Ni2SiO4 spinel: theory against experiment

### Mean speed of sound
| source | value | notes |
|---|---|---|
| r2SCAN+U | 5.07 km/s | calculated |
| lab | 4.997 km/s | measured elastic constants |

### Density
| source | value | notes |
|---|---|---|
| r2SCAN+U | 5.32 g/cm³ | calculated |
| B3LYP | 5.21 g/cm³ | calculated |
| GGA-PBE | 5.19 g/cm³ | calculated |
| r2SCAN+U+rVV10 | 5.36 g/cm³ | calculated |
| r²SCAN | 5.35 g/cm³ | calculated |
| HSE | 5.34 g/cm³ | calculated |
| GGA-PBEsol | 5.391 g/cm³ | calculated |
| lab | 5.351 g/cm³ | spinel, single crystal, 298 K |
| lab | 5.346 g/cm³ | spinel, from X-ray cell |
| lab | 5.35 g/cm³ | spinel, 298 K, X-ray |

### Formation energy
| source | value | notes |
|---|---|---|
| r2SCAN0 | -2.427 eV/atom | calculated |
| B3LYP | -2.095 eV/atom | calculated |
| optB88-vdW | -1.721 eV/atom | calculated |
| GGA-PBE | -1.497 eV/atom | calculated |
| r2SCAN+D3 | -1.982 eV/atom | calculated |
| DFT-LDA | -1.742 eV/atom | calculated |
| HSEsol | -2.145 eV/atom | calculated |
| r2SCANh | -2.165 eV/atom | calculated |
| GGA-PBEsol | -1.584 eV/atom | calculated |
| r²SCAN | -1.958 eV/atom | calculated |
| PBE0 | -2.111 eV/atom | calculated |
| HSE | -2.097 eV/atom | calculated |
| r2SCAN+rVV10 | -2.009 eV/atom | calculated |
| r2SCAN+D4 | -2.005 eV/atom | calculated |
| lab | -1390 kJ/mol, or -2.058 eV/atom | formation enthalpy, powder, 298.15 K |
| lab | -328 kcal/mol, or -2.03 eV/atom | formation enthalpy, spinel, 298 K |

### Bulk modulus
| source | value | notes |
|---|---|---|
| r2SCAN+D4 | 237 GPa | calculated |
| RPBE | 180 GPa | calculated |
| GGA-PBEsol | 222 GPa | calculated |
| r²SCAN | 227 GPa | calculated |
| HSE | 223 GPa | calculated |
| r2SCAN+rVV10 | 232 GPa | calculated |
| GGA-PBE | 197 GPa | calculated |
| r2SCAN+U, Reuss's bound at 300 K | 216 GPa | calculated |
| PBE+U | 195 GPa | calculated |
| BLYP | 183 GPa | calculated |
| revPBE | 185 GPa | calculated |
| rigid-ion Morse (force field) | 200.8 GPa | calculated |
| r2SCAN+D3 | 236 GPa | calculated |
| DFT-LDA | 243 GPa | calculated |
| lab | 214 GPa | spinel (γ), 298 K, isothermal, K0' set to 4.0, X-ray diffraction |
| lab | 223 GPa | γ (spinel), isothermal, Birch-Murnaghan fit with K' fixed at 4, static compression |

### C11
| source | value | notes |
|---|---|---|
| r2SCAN0 | 400 GPa | calculated |
| revPBE | 298 GPa | calculated |
| r2SCANh | 386 GPa | calculated |
| r2SCAN+D4 | 391 GPa | calculated |
| rev-vdW-DF2 | 339 GPa | calculated |
| r2SCAN+D3 | 387 GPa | calculated |
| PBE0 | 372 GPa | calculated |
| HSE | 369 GPa | calculated |
| vdW-DF-cx | 351 GPa | calculated |
| GGA-PBEsol | 356 GPa | calculated |
| LAK | 343 GPa | calculated |
| MACE-MPA-0 (machine-learned potential) | 396.8 GPa | calculated |
| DFT-LDA | 389 GPa | calculated |
| r²SCAN | 378.4 GPa | calculated |
| lab | 366 GPa | single crystal, 293 K, Brillouin spectroscopy |

### Thermal expansion at 300 K
| source | value | notes |
|---|---|---|
| r2SCAN+U | 5.8 10⁻⁶/K | calculated |
| r2SCAN+U, quasi-harmonic to first order | 5.8 10⁻⁶/K | calculated |
| lab | 9.7 10⁻⁶/K | single crystal, 296 to 973 K, single-crystal X-ray diffraction |

### Highest zone-center phonon (calculated without LO-TO splitting)
| source | value | notes |
|---|---|---|
| HSE | 845.3 cm⁻¹ | calculated |
| SevenNet-0 (machine-learned potential) | 781 cm⁻¹ | calculated |
| PET-OMat-S (machine-learned potential) | 805.8 cm⁻¹ | calculated |
| Hartree-Fock | 906.9 cm⁻¹ | calculated |
| PBEsol+U | 816 cm⁻¹ | calculated |
| GGA-PBEsol | 793.1 cm⁻¹ | calculated |
| r2SCAN+U | 838 cm⁻¹ | calculated |
| r²SCAN | 832.4 cm⁻¹ | calculated |
| rigid-ion Morse (force field) | 891.9 cm⁻¹ | calculated |
| lab | 849 cm⁻¹ | spinel, Raman |

### Shear modulus
| source | value | notes |
|---|---|---|
| BEEF-vdW | 86 GPa | calculated |
| HSE | 109 GPa | calculated |
| r²SCAN | 107 GPa | calculated |
| rigid-ion Morse (force field) | 109.4 GPa | calculated |
| DFT-LDA | 95.3 GPa | calculated |
| vdW-DF2 | 83.7 GPa | calculated |
| MACE-MPA-0 (machine-learned potential) | 112.2 GPa | calculated |
| optB88-vdW | 90.7 GPa | calculated |
| r2SCAN0 | 120 GPa | calculated |
| PBE+U | 96.2 GPa | calculated |
| GGA-PBEsol | 91.05 GPa | calculated |
| revPBE | 83.7 GPa | calculated |
| GGA-PBE | 87 GPa | calculated |
| PBE0 | 110 GPa | calculated |
| lab | 106 GPa | spinel, single crystal, 298 K |

### C12
| source | value | notes |
|---|---|---|
| PBE+U | 133 GPa | calculated |
| GGA-PBE | 137 GPa | calculated |
| BLYP | 127 GPa | calculated |
| GGA-PBEsol | 154 GPa | calculated |
| MS2 | 153 GPa | calculated |
| vdW-DF2 | 123 GPa | calculated |
| r2SCAN+D4 | 160 GPa | calculated |
| vdW-DF-cx | 150 GPa | calculated |
| DFT-LDA | 171 GPa | calculated |
| r²SCAN | 152.5 GPa | calculated |
| PBE0 | 151 GPa | calculated |
| HSE | 150 GPa | calculated |
| HSEsol | 162 GPa | calculated |
| optB88-vdW | 142 GPa | calculated |
| lab | 155 GPa | single crystal, 293 K, Brillouin spectroscopy |

### Heat capacity at 300 K
| source | value | notes |
|---|---|---|
| r2SCAN+U, quasi-harmonic to first order, at constant pressure, with the electrons' part, if any | 122.5 J/(K mol Ni2SiO4) | calculated |
| r2SCAN+U | 122.5 J/(K mol Ni2SiO4) | calculated |
| lab | 120.8 J/(mol K) | heat capacity, 298.15 K, evaluated compilation |